Simulation summary

SrSn$_{4}$(110) surface in Cmcm, 18.3 Å slab by r2SCAN+SOC -> calculated E$_{g}$ 0.00 eV [measured: bulk SrSn4 (Cmcm): band gap = 0 eV (a metal, no gap)]
RbLiMoCl$_{6}$ in C2 by r2SCAN+U+rVV10 -> effective mass m$_{n}$* for electrons 7° away from [101] 12 m0
Cu$_{2}$ZnSnSeS$_{3}$ in P1 by r²SCAN -> square root of the a-axis mean-square displacement of Cu at 298 K 0.127 Å, Cu rms displacement from equilibrium along b, ⟨u_b²⟩^(1/2), at 298 K 0.129 Å, Cu c-axis RMS displacement at 298 K 0.124 Å, square root of the a-axis mean-square displacement of Zn at 298 K 0.112 Å, Zn rms displacement from equilibrium along b, ⟨u_b²⟩^(1/2), at 298 K 0.111 Å, Zn c-axis RMS displacement at 298 K 0.109 Å
Sr4Mg3Ga in P4/mmm by r²SCAN -> free-carrier plasma energy without interband screening 3.95 eV, minimum unscreened plasma energy over polarizations 3.59 eV, energy of the lowest-lying plasmon 9.69 eV, LSPR quality factor −ε′/ε″ (λ = 633 nm) 0.42, opaque-surface solar absorptance α$_{sol}$ 34 %, fraction of daylight transmitted by a 10-nm-thick film 38 %